r2SCAN+rVV10 predicts that trigonal In2 S1 Se1 [P3m1, #156] has a volumetric mass density of 4.39 g/cc, an energy relative to competing phases of 158 meV atom⁻¹ and a cohesive energy per atom of 3.28 eV atom⁻¹.

r²SCAN gives BaRhGe3 [I4mm] a volumetric mass density of 7.167 g/cc, an average nearest-neighbor distance of 2.673 Å, a unit cell dimension a of 4.540 Å, a unit cell dimension c of 10.30 Å and an average Rh-site bond length (5 nearest neighbors) of 2.503 Å. Experimentally, it has a = 4.524, c = 10.274 Å.

r2SCAN+rVV10 predicts that AgVAs2S6 [P1] has a volumetric mass density of 3.92 g/cc, an energy relative to competing phases of 115 meV atom⁻¹ and a cohesive energy per atom of 3.59 eV atom⁻¹.

r²SCAN predicts that orthorhombic Al4 As4 B1 Sb1 [Imm2, #44] has a volumetric mass density of 4.045 g/cc, an average nearest-neighbor distance of 2.404 Å, a unit cell dimension a of 3.940 Å, a b lattice parameter of 3.945 Å, a unit cell dimension c of 28.54 Å and an average B-site bond length (4 nearest neighbors) of 2.266 Å.

r²SCAN predicts that rocksalt calcium telluride has a volumetric mass density of 4.29 g/cc, an energy relative to competing phases of -1006 meV atom⁻¹ and a cohesive energy per atom of 4.10 eV atom⁻¹. Measurements on it find a density of 4.33 g/cm³ (B1) and a cohesive energy of 662 kJ/mol (heats of formation).

r2SCAN+U+rVV10 gives tetragonal Co1 O6 Sn1 W1 [P4₂nm, #102] a volumetric mass density of 7.45 g/cc and an energy relative to competing phases of 63 meV atom⁻¹.

r²SCAN predicts that trigonal Al1 Os2 Ta1 [P3̄m1, #164] has a volumetric mass density of 16.47 g/cc, a cohesive energy per atom of 7.56 eV atom⁻¹ and a DOS at the Fermi level of 0.136 per eV per atom.

r²SCAN gives MgVO2 [P2/c] a volumetric mass density of 4.67 g/cc, an energy relative to competing phases of 20 meV atom⁻¹ and a cohesive energy per atom of 5.61 eV atom⁻¹.

r2SCAN+rVV10 gives In2HfGeTe6 [P-3] a volumetric mass density of 6.41 g/cc, an energy relative to competing phases of 23 meV atom⁻¹ and a cohesive energy per atom of 3.61 eV atom⁻¹.

r²SCAN predicts that monoclinic Al1 Co3 Nb3 Sb1 Sn1 [Cm, #8] has a volumetric mass density of 7.95 g/cc and a cohesive energy per atom of 5.10 eV atom⁻¹.

PBEsol predicts that orthorhombic O1 Sn1 Ti8 [C222₁, #20] has a volumetric mass density of 5.47 g/cc, an energy relative to competing phases of 40 meV atom⁻¹ and a DOS at the Fermi level of 1.09 per eV per atom.

r²SCAN predicts that Mg4La2AuAg [Pm] has a volumetric mass density of 5.662 g/cc, an average nearest-neighbor distance of 2.859 Å, a unit cell dimension a of 8.724 Å, a b lattice parameter of 8.150 Å, a unit cell dimension c of 8.726 Å and a β (conventional cell) of 105.4 °.

r2SCAN+rVV10 gives amorphous Sn55Ga25In20 oxide (remark: a learned potential made the glass) a gravimetric density of 6.346 g/cc, a modulus of elasticity of 116 GPa, an average number of nearest neighbors per cation of 5.57, an avg. bond length of 2.049 Å and a ΔEf of -1.81 eV atom⁻¹.

r2SCAN+rVV10 predicts that amorphous Se₅₆Sb₃₁S₁₃ (remark: a learned potential made the glass) has a gravimetric density of 4.883 g/cc, a modulus of elasticity of 19.0 GPa, an avg. bond length of 2.580 Å and a ΔEf of -0.113 eV atom⁻¹.

PBEsol predicts that Mg5Ag3 [I4/mcm] has a volumetric mass density of 4.85 g/cc, an energy relative to competing phases of 14 meV atom⁻¹ and a DOS at the Fermi level of 0.19 per eV per atom.

r2SCAN+rVV10 gives amorphous Se₅₀S₂₈Ge₁₇Ag₅ (remark: a learned potential made the glass) a specific mass of 3.91 g/cc.

r²SCAN predicts that CaB2C6 [Fmm2] has a volumetric mass density of 2.16 g/cc and a cohesive energy per atom of 6.88 eV atom⁻¹.

optB86b-vdW predicts that trigonal Cu5 K3 Te4 [P3̄m1, #164] has a volumetric mass density of 4.60 g/cc.

r2SCAN+rVV10 predicts that monoclinic Ge1 Mo1 O5 [P2₁/c, #14] has a volumetric mass density of 5.52 g/cc, an energy relative to competing phases of 63 meV atom⁻¹ and a cohesive energy per atom of 5.42 eV atom⁻¹.

rev-vdW-DF2 gives orthorhombic Er1 I1 Te1 [Pmmn, #59] a volumetric mass density of 6.34 g/cc and an energy relative to competing phases of 7 meV atom⁻¹.

r2SCAN+D3(BJ) predicts that orthorhombic Br1 Ir1 Se1 [Pmmn, #59] has a volumetric mass density of 8.356 g/cc, an average nearest-neighbor distance of 2.479 Å, a unit cell dimension a of 3.701 Å, a b lattice parameter of 4.877 Å, a unit cell dimension c of 7.731 Å and an average Se-site bond length (4 nearest neighbors) of 2.472 Å.

r2SCAN+D3(BJ) gives trigonal S5 Te1 Ti3 [P31m, #157] a volumetric mass density of 3.841 g/cc, an average nearest-neighbor distance of 2.439 Å, a unit cell dimension a of 5.989 Å, a unit cell dimension c of 6.005 Å and an average Ti-site bond length (6 nearest neighbors) of 2.475 Å.

PBEsol gives triclinic Au3 Cu1 Ni2 Pt6 Rh4 [P1, #1] a volumetric mass density of 17.09 g/cc, an average nearest-neighbor distance of 2.625 Å, a unit cell dimension a of 4.722 Å, a b lattice parameter of 5.456 Å, a unit cell dimension c of 9.794 Å and an average Rh-site bond length (12 nearest neighbors) of 2.683 Å.

r2SCAN+rVV10 predicts that triclinic S3 Sn1 [P1̄, #2] has a volumetric mass density of 3.54 g/cc, an energy relative to competing phases of 15 meV atom⁻¹ and a cohesive energy per atom of 3.55 eV atom⁻¹.

r²SCAN gives tetragonal P4 Si1 Sn1 Zn2 [I4̄, #82] a volumetric mass density of 4.03 g/cc, an energy relative to competing phases of 9 meV atom⁻¹ and a cohesive energy per atom of 3.38 eV atom⁻¹.

r2SCAN+rVV10 predicts that orthoferrite SmFeO3 [Pnma] has a volumetric mass density of 7.32 g/cc and an energy relative to competing phases of -30 meV atom⁻¹. As measured, it has a density of 7.26 g/cm³ (orthorhombic).

r2SCAN+rVV10 gives orthorhombic In1 Na1 Te2 [Ibam, #72] a volumetric mass density of 5.27 g/cc and a cohesive energy per atom of 2.93 eV atom⁻¹.

r2SCAN+rVV10 gives tetragonal Ba4 O5 Sr1 [I4/m, #87] a volumetric mass density of 5.90 g/cc, an energy relative to competing phases of 15 meV atom⁻¹ and a cohesive energy per atom of 5.37 eV atom⁻¹.

r²SCAN predicts that rhombohedral As1 K1 Rb1 [R3̄m, #166] has a volumetric mass density of 3.09 g/cc, an energy relative to competing phases of 22 meV atom⁻¹ and a cohesive energy per atom of 1.96 eV atom⁻¹.

r²SCAN gives Ba3Ir5O15 [P4/mbm] a volumetric mass density of 9.03 g/cc, an energy relative to competing phases of 103 meV atom⁻¹, a cohesive energy per atom of 5.10 eV atom⁻¹ and a DOS at the Fermi level of 0.37 per eV per atom.

r²SCAN gives rhombohedral Ba1 Sb2 Sn2 [R3̄m, #166] a volumetric mass density of 5.89 g/cc, an energy relative to competing phases of 12 meV atom⁻¹ and a DOS at the Fermi level of 0.01 per eV per atom.

r²SCAN gives orthorhombic Ni2 P1 Zn1 [Pnma, #62] a volumetric mass density of 7.44 g/cc, an energy relative to competing phases of 30 meV atom⁻¹, a cohesive energy per atom of 3.93 eV atom⁻¹ and a DOS at the Fermi level of 0.26 per eV per atom.